DFT results

Compound & Space group & System & Functional & Remark & Result & measured \\
\hline
Sr-Mg-In compound SrMgIn$_{3}$ & I$\bar{4}$m2, #119 & neutral vacancy on the Mg sublattice (V$_\text{Mg}$), Mg-rich growth conditions & DFT-r2SCAN & - & formation energy before geometry optimization 1.04 eV & - \\
KMgTiBr6 & Cc & - & r2SCAN+U+rVV10 & - & net magnetization 0.11 μB/atom & - \\
Sr4Bi6O19 & I23 & - & DFT-r2SCAN & signs depend on the cell's orientation & ionic contribution to the electro-optic coefficient r$_{41}$ 0.67 pm/V & - \\
L12 Ni3Pd & Pm-3m & - & DFT-r2SCAN & - & bulk modulus 206 GPa & - \\
orthorhombic SiS$_{2}$(010) with a cubic MgAl$_{2}$O$_{4}$(100) overlayer & - & - & r2SCAN+rVV10 & - & closest atomic contact across the interface 1.74 angstrom & - \\
Ca$_{4}$MgSi$_{2}$N$_{6}$ & Fddd, #70 & - & DFT-HSE06 & - & calculated energy band gap 3.65 eV & - \\
rhombohedral lanthanum aluminium oxide & - & -1% (10$\bar{1}$0) biaxial strain & CAM-B3LYP & - & calculated E$_{g}$^dir 8.521 eV & unstrained LaAlO3 (perovskite, R-3c): band gap = 5.6 eV \\
SiS2 & P21/c & In substituting for Si, 6.25% In & MS0 & - & net spin magnetisation per cell 0.998 Bohr magnetons; largest atomic spin magnetic moment 0.216 Bohr magnetons & - \\
C$_{12}$H$_{8}$O$_{4}$ & C2/c, #15 & - & r2SCAN+rVV10 & - & calculated energy band gap 2.37 eV & - \\
Ni-Ag-Pt-Cu compound Ni$_{3}$Ag$_{2}$PtCu$_{9}$ & Cm, #8 & - & PET-OMat-S (machine-learned potential) & without LO-TO splitting & highest optical phonon frequency at Γ 258 cm^-1 & - \\
zirconium tantalum telluride Zr$_{3}$TaTe$_{8}$ & R$\bar{3}$m, #166 & - & r2SCAN+rVV10 & - & unscreened free-carrier plasma energy ħω_p 2.62 eV; minimum unscreened plasma energy over polarizations 0.96 eV; position of the lowest plasmon resonance 17.13 eV; α$_{s}$ (opaque sample) 59 %; light transmittance τ$_{v}$ of a 10 nm layer 63 %; width of the photon-energy range with hyperbolic dispersion 0.30 eV & - \\
uranium dibismuthide & P4/nmm, #129 & - & HISS & not the ground state; doubtful & average volume per atom 31.8 Å³/atom & volume = 29.33 Å³/atom (diffraction) \\
barium hafnium titanium oxide Ba$_{3}$HfTi$_{2}$O$_{9}$ & P$\bar{3}$m1, #164 & CB electrons & HSE06 + spin-orbit coupling & - & absolute Seebeck coefficient S(T = 600 K) at doping level N = 1e+18 cm⁻³ -705 μV K⁻¹; absolute Seebeck coefficient S(T = 600 K) at doping level N = 1e+19 cm⁻³ -507 μV K⁻¹; absolute Seebeck coefficient S(T = 600 K) at doping level N = 1e+20 cm⁻³ -313 μV K⁻¹; absolute Seebeck coefficient S(T = 600 K) at doping level N = 1e+21 cm⁻³ -139 μV K⁻¹ & - \\
La$_{6}$Al$_{2}$GeS$_{14}$ & P3, #143 & CB electrons & r2SCAN + spin-orbit coupling & - & absolute Seebeck coefficient S(T = 300 K) at doping level N = 1e+18 cm⁻³ -677 μV K⁻¹; absolute Seebeck coefficient S(T = 300 K) at doping level N = 1e+19 cm⁻³ -479 μV K⁻¹; absolute Seebeck coefficient S(T = 300 K) at doping level N = 1e+20 cm⁻³ -280 μV K⁻¹; absolute Seebeck coefficient S(T = 300 K) at doping level N = 1e+21 cm⁻³ -82 μV K⁻¹ & - \\
CuAl$_{0.357}$B$_{0.643}$Se$_{2}$ & I$\bar{4}$2d, #122 & disordered solid solution & DFT-HSE06 & - & calculated energy gap including spin-orbit interaction 2.54 eV & - \\
cobalt platinum silicide CoPtSi$_{4}$ & R$\bar{3}$m, #166 & - & DFT-r2SCAN & - & real permittivity ε′ at 633 nm 3.0; optical dielectric constant (imaginary part, 633 nm) 8.6 & - \\